Calculated properties

compound, space group, case, functional, remark, result, experiment
Ra2ZrSnO6, Fm-3m, "neutral zirconium-site vacancy, simulation box of 40 atoms", HSE06, -, net spin moment of the cell 4 μB; largest spin moment on one atom 0.301 μB, -
SrY3Pt8, P3m1, -, r²SCAN, -, interband ε2 (0.5 eV) 65; interband ε2 (0.75 eV) 58; interband ε2 (1 eV) 39; interband ε2 (1.25 eV) 34; interband ε2 (1.5 eV) 27; interband ε2 (2 eV) 20, -
ZrFe4Sn, F-43m, -, r²SCAN, -, nearest neighbours (Fe–Fe) 2.48 Å; nearest neighbours (Zr–Fe) 2.94 Å; nearest neighbours (Fe–Sn) 2.95 Å, -
ZrPtAl, P-62c, -, PBEsol+SOC, -, superconducting temperature at other mu star (0.10) 0.71 K; superconducting temperature at other mu star (0.16) 0.12 K, -
AgAlSeS, Cc, selenium-site vacancy, r2SCAN with HSE06 band edges, -, transition level above valence band (+2/0) 0.84 eV; transition level below conduction band (+2/0) 1.85 eV; transition level above valence band (0/-1) 2.20 eV; transition level below conduction band (0/-1) 0.48 eV, -
CoZnB, P-1, -, r²SCAN, -, volume 10.1 Å³/atom, -
AlSiCN, P3m1, -2.4% biaxial strain in the (0001) plane, GGA-PBEsol, -, lowest optical phonon at the zone centre (negative if imaginary) 236.7 cm⁻¹; mean electronic relative permittivity 5.794; long-wavelength refractive index (mean over directions) 2.407; birefringence (extraordinary less ordinary index) 0.032, -
C3H9IN6O, P-1, -, r2SCAN+rVV10, -, volume 10.4 Å³/atom, "volume 11.02 Å³/atom (293 K, diffraction)"
Ga2AsP(001) [zincblende (100)]/As2Te3(001), -, -, r2SCAN+rVV10 with HSE06 band edges, -, valence offset (film less substrate) 0.22 eV; conduction offset (film less substrate) 1.31 eV, -
V5FeRu4, P4/mmm, -, r²SCAN, -, field gradient Vzz (Fe) 0.55 ×10²¹ V/m²; field gradient's asymmetry (Fe) 0.00, -
Pd2Zn3Al2, C2/m, -, r²SCAN, -, mean Bader charge (Pd) -1.56 e; mean Bader charge (Zn) 0.07 e; mean Bader charge (Al) 1.45 e, -
hexagonal lanthanum oxide, -, strontium at the lanthanum position neighboring strontium at the lanthanum position, HSE06, the host may rearrange around Sr_La–Sr_La(+1); a lower state of Sr_La–Sr_La(+1) may be missing, net spin moment (charge +1) 1 μB, -
SrRh4Sn6, I-42m, -, r²SCAN, -, states at the Fermi level 0.27 per eV per atom, -
Y3Ag2Al7, R-3m, dilute Mn solute, r²SCAN, it replaces Ag; with a chemical potential of -0.32 eV for the replaced atom, heat of solution from its element 0.01 eV, -
CsNb3SBr7, P21/c, -, r2SCAN+rVV10, -, "electrons per atom (filled shells, Cs 5p) 6.0; band centre from the Fermi level (filled shells, Cs 5p) -8.62 eV; electrons per atom (filled shells, Nb 4d) 4.0; band centre from the Fermi level (filled shells, Nb 4d) -3.15 eV; electrons per atom (filled shells, S 3p) 4.3; band centre from the Fermi level (filled shells, S 3p) -5.12 eV", -
ordered Ga0.5Al0.5P0.25As0.75, R3m, -, B1WC, -, volume 21.8 Å³/atom, -
C6H5IN2, P-1, P = 4 GPa, LDA, doubtful, mean electron effective mass 1.36 m_e, -
NiSbF, Pmmn, -, HSE06, -, sizes of the largest moments within atomic spheres (Ni) 0.72 μB, -
SrRu3O6, C2/m, (131) slab, r²SCAN, -, surface energy 1.00 J/m2, -
LaSiO3F, P-62c, -, r²SCAN, -, highest phonon frequency 1145 cm-1; mean phonon frequency 409 cm-1; Debye temperature of the mean phonon frequency 784 K; widest phonon gap 170 cm-1; zero point energy 76.0 meV/atom; isochoric specific heat at 298 K 0.462 J/(g K), -
Sr2Ca2Cu3GaO9, Ima2, -, r²SCAN, -, states at the Fermi level 0.16 per eV per atom, -
Sr2AgAuBi2, P-6m2, -, r2SCAN+rVV10, -, absorption of a small sphere in water (400 to 700 nm) 13 μm²/μm³; absorption of a small sphere in water (700 to 1350 nm) 2.1 μm²/μm³, -
Ca12MgAg6, Im-3, -, r²SCAN, -, nearest neighbours (Ag–Ag) 2.73 Å; nearest neighbours (Ca–Ag) 2.96 Å; nearest neighbours (Ca–Mg) 3.71 Å, -
Tl2Cr2SnS6, P-31m, -, r²SCAN, -, energy above hull 1 meV/atom; cohesive energy 3.70 eV/atom; density 5.28 g/cm³; formation energy with spin-orbit coupling -0.748 eV/atom, -
SrAu6Ge3, R3, -, r²SCAN, -, plasma frequency 3.62 eV; rms Fermi velocity 5.03 ×10⁵ m/s; resistivity times mean free path 20.1 ×10⁻¹⁶ Ω m²; lowest plasma frequency 3.49 eV; highest plasma frequency 3.86 eV; resistivity times mean free path along best axis 18.7 ×10⁻¹⁶ Ω m², -
KAg5F8, P1, -, r²SCAN, -, mean Bader charge (K) 0.89 e; mean Bader charge (Ag) 0.96 e; mean Bader charge (F) -0.71 e, -
Co3Rh4Ge, I4/mmm, -, r²SCAN, -, density 10.47 g/cm³; energy above competing phases 78 meV/atom; cohesive energy 5.09 eV/atom; states at Fermi level 0.54 per eV per atom, -
Ru5Pt, P-62m, -, r²SCAN, -, states at the Fermi level 0.73 per eV per atom, -
Y3CuIn3Ge2, P-62m, -, r²SCAN, -, "electrons per atom (filled shells, In 5p) 2.2; band centre from the Fermi level (filled shells, In 5p) -3.42 eV; electrons per atom (filled shells, Ge 4s) 1.3; band centre from the Fermi level (filled shells, Ge 4s) -8.86 eV; electrons per atom (filled shells, Ge 4p) 3.0; band centre from the Fermi level (filled shells, Ge 4p) -2.88 eV", -
Mn3WO6, R-3, "neutral oxygen self-interstitial, 40-site supercell, all Δμ = 0 relative to the elemental phases", r²SCAN, not the ground state, formation energy -0.94 eV, -
Hf(SeO4)2, P-3m1, -, r2SCAN+rVV10, -, mean Bader charge (Hf) 2.86 e; mean Bader charge (Se) 3.12 e; mean Bader charge (O) -1.14 e, -
NaCl-type neodymium antimonide, -, -, HSE06, -, undoped carriers of each sign (300 K) 3.5e+20 per cm³; undoped carriers of each sign (600 K) 3.6e+20 per cm³; undoped carriers of each sign (900 K) 3.9e+20 per cm³, -